DFT-HSE06 gives Ag2HgGeS3Te (Cm) a calculated widest gap in the density of states around EF of 0.830 eV and a calculated energy of the lowest unoccupied state relative to the highest occupied state of 0.830 eV.

DFT-HSE06 predicts that Ba2NpTiS6 (Fm-3m) has a calculated energy band gap of 1.12 eV.

DFT-r2SCAN predicts that the CsH3P2O6(010) surface (P-1) (outermost layer a half layer of H2O2, subsurface Cs (out of CsH) and O and, on the other side, outermost layer H (out of CsH), subsurface a half layer of H2O2 and O) has an average surface energy of 0.34 J m⁻², a filled surface-state position with respect to the VB maximum of 0.30 eV and a directionally averaged mean tensile surface stress f of 0.3 N/m.

r2SCAN and r2SCAN+rVV10 predicts that cadmium hydroxychloride (P63mc) has an ordinary index of refraction no (E ⊥ c) of 1.864 and a n (E ∥ c) of 1.802.

r2SCAN+U predicts that FeSr4SbO8 (Cmmm) has an absolute local spin moment on Fe including SOC of 3.98 μB.

r2SCAN+rVV10 gives RbLaCdTe3 (Cmcm) a convex hull distance ΔE_hull of 0.0 meV atom⁻¹, a cohesion energy of 3.66 eV per atom, a density of 5.32 g/cc and an E_form (SOC) of -1.334 eV per atom.

DFT-r2SCAN gives SrAgGe2O6 (C2/c) a convex hull distance ΔE_hull of 94 meV atom⁻¹, a cohesion energy of 4.69 eV per atom and a density of 4.75 g/cc.

DFT-HSE06 gives TiCsPo2 (C2/c) a calculated energy band gap of 1.79 eV.

DFT-r2SCAN gives lithium niobate-type zinc metagermanate an ordinary index of refraction no (E ⊥ c) of 2.080 and a n (E ∥ c) of 2.055.

DFT-PBEsol predicts that Zn2AgRu (P4/mmm) (fixed RuCuZn2 cell) has a lowest zone-center optical phonon frequency (negative if imaginary) of 140.4 cm⁻¹, a phonon-limited basal-plane resistivity at 300 K of 3.744 μΩ·cm, a ρc (phonon-limited, 300 K) of 7.876 μΩ·cm, a total EPC strength λ of 0.116 and an electron mean free path at 300 K of 26.29 nm.

HSEsol gives Cu3Ag2Co2 (Cm) (remark: doubtful) an average volume per atom of 13.3 Å³ per atom.

r2SCAN+rVV10 with HSE06 band edges predicts that InAs (110) deposited on Li2Se (110) has a ΔEv (InAs relative to Li2Se) of 1.53 eV and a ΔEc (InAs relative to Li2Se) of -1.85 eV.

DFT-PBEsol predicts that AlIn2N3 (P3m1) (ε_biax = -1% in the (0001) plane) (remark: without LO-TO splitting) has a highest Γ-point phonon frequency of 742 cm⁻¹.

DFT-r2SCAN predicts that CuHfGeAs (P4/nmm) has a N(EF) including spin-orbit coupling of 0.12 per eV per atom.

SevenNet-0 (machine-learned potential) gives AlNiPdHf (P-3m1) a formation energy from the elements of -0.74 eV per atom.

DFT (LDA) predicts that the Ti2Ge(10-10) surface (P-62m) (17.9 Å thick layer) (remark: doubtful: it includes the strain energy of another functional's geometry) has a surface energy γ of 2.55 J m⁻².

DFT-r2SCAN predicts that Ir5NiSc6 (Cmmm) has a formation energy from the elements of -1.02 eV per atom.

r2SCAN+rVV10 gives Ba3GdScS6 (R-3c) an electron effective mass mn* (density of states) of 3.4 m0, an electron effective density of states (Nc) at 300 K of 1.6e+20 cm⁻³, a spacing of the two lowest conduction bands in the spin channel of the CBM of 0.34 eV, a separation between the spin-up and spin-down conduction band minima of 0.20 eV, a hole mass of 2.4 m0 and a hole density-of-states effective mass of 2.2 m0.

r2SCAN+rVV10 predicts that the SnInCuSe4(213) surface (I-4) (remark: may be polar) has a surface energy γ of 0.60 J m⁻².

r2SCAN shifted to the HSE06 gap gives Al2PuCmO6 (Cm) a RI (long-wavelength limit) of 2.05, an ion-clamped dielectric constant of 4.18, an index of refraction n for 589 nm light of 2.09, a zero-frequency electronic birefringence Δn(0) of 0.042, a birefringence (λ = 589 nm) of 0.053 and an Abbe number (νd) of 25.

r2SCAN+U predicts that double perovskite IrNiSr2O6 (P21/c) has a convex hull distance ΔE_hull of 0.0 meV atom⁻¹, a density of 7.12 g/cc and an E_form (SOC) of -2.022 eV per atom.

DFT-PBEsol gives ordered ZrTiAs0.5Sb0.5 (I4mm) a c33 of 241.4 GPa, a c44 of 57.02 GPa, a ν (Hill average) of 0.298, a speed of sound (longitudinal, polycrystalline) of 5.594 km s⁻¹, a transverse elastic wave velocity in the polycrystal of 3.001 km s⁻¹ and a Debye temperature from elastic constants of 376.7 K.

DFT-r2SCAN gives rhombohedral perovskite LAO (uniaxially strained by -0.8% along [0001]) a lowest zone-center optical phonon frequency (negative if imaginary) of 52.79 cm⁻¹, an average lattice thermal conductivity at 300 K of 11.53 W/m-K, an in-plane (⊥ c) lattice thermal conductivity at 300 K of 10.78 W/m-K, a phonon thermal conductivity along the c-axis at 300 K of 13.02 W/m-K and an orientation-averaged phonon thermal conductivity at 300 K for isotopically pure material of 11.54 W/m-K. As measured, unstrained LaAlO3 (R-3c) has a thermal conductivity of 11.5 W/(m K) (295 K, dc heated bar) and a thermal conductivity of 9 W/(m K) (295 K).

DFT-r2SCAN gives Nb2CuZn (P4/mmm) a bare plasma frequency ωpl of 5.48 eV, a root-mean-square Fermi velocity of 4.56 ×10⁵ m/s, a product of resistivity and mean free path of 8.25 ×10⁻¹⁶ Ω m², a min. plasma freq. of 4.44 eV, a largest principal value of ωp of 5.94 eV and an electrical resistivity times electron mean free path (ρ·λ) for transport along the best axis of 6.90 ×10⁻¹⁶ Ω m².

r2SCAN+rVV10 with HSE06 band edges predicts that K_Ba in SnZnBaS4 (Fdd2) (crystallographic site 8a located at 0, 0, 0.5) (remark: further charges may be stable) has a number of singly occupied orbitals in the 0 charge state of 1 and a number of singly occupied orbitals in the -1 charge state of 0.00.

DFT-r2SCAN gives Ir2MgSc (P4/mmm) an electron occupation of the 3d subshell per scandium atom of 1.9, a scandium 3d band centre (filled states only, Fermi level at zero) of -2.70 eV, an electron occupation of the 5d subshell per iridium atom of 8.3 and an iridium 5d band centre (filled states only, Fermi level at zero) of -2.37 eV.

r2SCAN+rVV10 predicts that Li3Ba2MgBi4 (P-4m2) has a real part ε1 of the complex permittivity for 633 nm light of 8.8 and an imaginary part of the dielectric function at 633 nm of 3.5.

DFT-r2SCAN gives the (110) surface of VSnO4 (I41md) (4.6 Å film) (remark: doubtful) a workfunction of 5.62 eV.

DFT-r2SCAN gives Ru6Ba4O19 (I23) a density of 5.81 g/cc, a formation energy with respect to competing phases of 8 meV atom⁻¹ and a cohesion energy of 5.21 eV per atom.

phonons at Γ and the response to a field (r2SCAN) predicts that Ga2MgSiAs4 (I-42m) has an εs (AMSET input) of 12.5 and an effective PO phonon energy ħω_PO of 36 meV.

DFT-r2SCAN gives CuCa2Si (Amm2) an absorptive part of the interband relative permittivity at 0.5 eV of 22, an absorptive part of the interband relative permittivity at 0.75 eV of 15, an absorptive part of the interband relative permittivity at 1 eV of 11, an absorptive part of the interband relative permittivity at 1.25 eV of 17, an absorptive part of the interband relative permittivity at 1.5 eV of 16 and an absorptive part of the interband relative permittivity at 2 eV of 12.

DFT-PBEsol gives rutile-type iridium oxide a N(E) within ~0.2 eV of EF of 0.468 states/eV per atom, a Drude ħω_p (rms average over x, y and z) of 3.943 eV, a ħω_p,ab of 4.254 eV, a c-axis unscreened plasma energy of 3.231 eV, a direction-averaged ρλ of 11.90 10⁻¹⁶ Ω m² and a product of resistivity and electron mean free path in the ab plane of 10.65 10⁻¹⁶ Ω m².